Calculations on K4O3Sn (Pbca, #61) with r2SCAN shifted to the HSE06 gap yield a direct-transition absorption onset at α = 1 × 10⁴ cm⁻¹ of 3.29 eV, a calculated onset energy in excess of the band gap E_g of 0.26 eV, a direct-transition absorption onset at α = 10 × 10⁴ cm⁻¹ of 3.39 eV, an optical absorption coefficient for vertical transitions at a wavelength of 589 nm of 0.00 per μm and an ideal PCE at 0.5 μm absorber thickness (direct transitions only) of 2.2 %.
Experimentally, unstrained AgAlSe2 (I-42d) has a volume of 23.83 Å³/atom (diffraction). Calculations on chalcopyrite AgAlSe2 (I-42d, #122) (+1% uniaxial deformation along [001]) with HSE06 yield a volume of 24.8 Å³ per atom.